DFT results

| formula | symmetry | case | theory | remark | theoretical VBM–CBM gap [eV] | measured |
|---|---|---|---|---|---|---|
| C<sub>2</sub>CdO<sub>6</sub>Tl<sub>2</sub> | R-3m | - | hybrid DFT (HSE06) | - | 4.50 | - |
| C<sub>15</sub>H<sub>11</sub>BF<sub>2</sub>N<sub>2</sub> | C2/c | - | hybrid DFT (HSE06) | - | 2.33 | - |
| Ba<sub>2</sub>O<sub>4</sub>Pt | I4/mmm | - | DFT (r2SCAN) | - | 0.00 | - |
| GeMgO<sub>6</sub>SiZn | Cm | - | Hartree-Fock | - | 14.38 | - |
| C<sub>18</sub>H<sub>20</sub> | P2<sub>1</sub>/c | - | r2SCAN+rVV10 | - | 4.50 | - |
| HfS<sub>4</sub>Se<sub>2</sub>Ti<sub>2</sub> | Cm | at 4 GPa | rev-vdW-DF2 | - | 0.00 | - |
| Ga<sub>2</sub>In<sub>3</sub>P<sub>2</sub>Sb<sub>3</sub> | C2 | +1.6% biaxial strain in the (010) plane, other dimensions held | hybrid DFT (HSE06) | - | 0.62 | - |
| PbFCl-type CaClH | P4/nmm | - | GW (G₀W₀@r2SCAN) | - | 6.45 | - |
| C<sub>7</sub>Ge<sub>4</sub>Si | P3m1 | - | DFT (LDA) | - | 0.00 | - |
| CoMgO<sub>2</sub> | P4/mmm | - | SOGGA | not the ground state | 0.00 | - |
| CsSb<sub>2</sub>TlZn<sub>2</sub> | P-3m1 | - | N12-SX | - | 0.47 | - |
| WMoSe2S2 | P-6m2 | - | hybrid DFT (HSE06) | - | 0.89 | WMoSe2S2 (alloy, P63/mmc): optical gap 1.74 eV (nanostructure, UV-Vis absorbance) |